With HSE06+D3, we obtain for cubic W in Im-3m a V/N of 15.3 Å^3/atom. Measurements on W (Im-3m) find a volume of 15.85 Å³/atom (diffraction).

Calculations on monoclinic C₃H₉ClSn in P2₁/m with SCAN+rVV10 yield a V/N of 11.2 Å^3/atom.

With DFT (r2SCAN), we obtain for tetragonal CaAgAsO₄ in I-4 a V/N of 17.7 Å^3/atom.

Calculations on monoclinic Na₂Ca₃PuS₆ in C2/m with DFT (r2SCAN) yield a V/N of 22.8 Å^3/atom.

Calculations on Ga5N3O3 in Pmm2 with DFT (PBEsol) yield a V/N of 12.3 Å^3/atom.

With r2SCAN+rVV10, we obtain for monoclinic AgZnInTe₃ in Cm a V/N of 31.7 Å^3/atom.

With DFT (r2SCAN), we obtain for tetragonal BeInCl₂ in P-4m2 a V/N of 24.4 Å^3/atom.

Calculations on hexagonal SrSb in P-62m with DFT (r2SCAN) yield a V/N of 37.7 Å^3/atom.